Simulation summary

Calculations on Zn$_{3}$Be$_{3}$Se$_{4}$S$_{2}$ (space group I$\bar{4}$2d) with DFT-r2SCAN yield a theoretical VBM–CBM gap of 3.2 eV.

With rev-vdW-DF2, we obtain for Pt$_{3}$MoTeSe$_{7}$ (space group P3m1) (at 1 GPa) a theoretical VBM–CBM gap of 0.0 eV.

Calculations on CoSbO$_{4}$ (space group P2/c) with r2SCAN+U yield a theoretical VBM–CBM gap of 1.5 eV.

Calculations on wurtzite indium monophosphide with DFT-HSE06 yield a theoretical VBM–CBM gap of 1.5 eV. As measured, InP (P63mc) has a band gap of 1.42 eV (nanostructure, 300 K, photoluminescence).

Calculations on SnGe$_{4}$Pb$_{7}$ (space group P3m1) with DFT-HSE06 yield a theoretical VBM–CBM gap of 0.0 eV.

Calculations on RbCrP$_{2}$Se$_{3}$S$_{4}$ (space group C2) with DFT-HSE06 yield a theoretical VBM–CBM gap of 2.8 eV.

With an optimally tuned hybrid with spin-orbit coupling, we obtain for Mg$_{2}$GaSbN$_{4}$ (space group Pmn2$_{1}$) a theoretical VBM–CBM gap of 3.0 eV.

With DFT-HSE06, we obtain for RbKCl6 (space group P2/m) a theoretical VBM–CBM gap of 3.7 eV.

With DFT-HSE06, we obtain for WSi$_{2}$P$_{4}$ (space group R3m) a theoretical VBM–CBM gap of 1.1 eV.

Calculations on C$_{10}$H$_{12}$CdN$_{10}$O$_{4}$S$_{2}$ (space group P2$_{1}$/c) with r2SCAN+rVV10 yield a theoretical VBM–CBM gap of 4.0 eV.

Calculations on PbGa2O4 (space group Ama2) with G0W0 with spin-orbit coupling yield a theoretical VBM–CBM gap of 5.4 eV.

With MGGAC, we obtain for ordered ZnS$_{0.8}$Te$_{0.2}$ (space group P3m1) (-2% uniaxial strain along [1-100]) a theoretical VBM–CBM gap of 1.1 eV.